DFT results

monoclinic Y₂Ag₂Zn₃ (space group C2/m, monoclinic) / r²SCAN / L* 82 / CIE 1976 a* coordinate 0.00 / b* 11 / CIELAB chroma C* 11
monoclinic Sc₂Pd₅PtSi (space group Cm, monoclinic) / N12 (remark: doubtful: it includes the strain energy of another functional's geometry) / formation energy from the elements -0.82 eV/atom
La2Cu7Zn2Al (space group P2/m) / r²SCAN / hyperbolic window width 0.00 eV / avg. Im ε_inter for λ from 800 to 2500 nm 50
hexagonal GdH₃ (space group P6₃/mmc, hexagonal), +2% biaxial strain parallel to (0001) / PET-OMat-S (machine-learned potential) / average volume per atom 10.5 Å3/atom [experiment: unstrained GdH3 (P-3c1): volume 10.13 Å³/atom (diffraction)]
alpha-quartz BeF2 (space group P3121) / r²SCAN / average QTAIM atomic volume of Be 1.3 Å^3 / average QTAIM atomic volume of F 15.6 Å^3
tetragonal PtPd₃Ni₄ (space group I4/mmm, tetragonal) / LDA / DOS within ~0.2 eV of EF 1.757 states/eV per atom / DOS spin polarization near EF -54.88 % / maximum local spin moment 0.669 μB
PmCu2BS4 (space group P3121), (01-13) surface / r²SCAN (remark: perhaps lowered by a distortion) / surface energy γ 0.67 J m⁻²
beta-B₂O₃, hole transport / r2SCAN with spin–orbit coupling / thermopower S with 1e+18 carriers/cm³ at 900 K 870 μV K⁻¹ / thermopower S with 1e+19 carriers/cm³ at 900 K 671 μV K⁻¹ / thermopower S with 1e+20 carriers/cm³ at 900 K 473 μV K⁻¹ / thermopower S with 1e+21 carriers/cm³ at 900 K 275 μV K⁻¹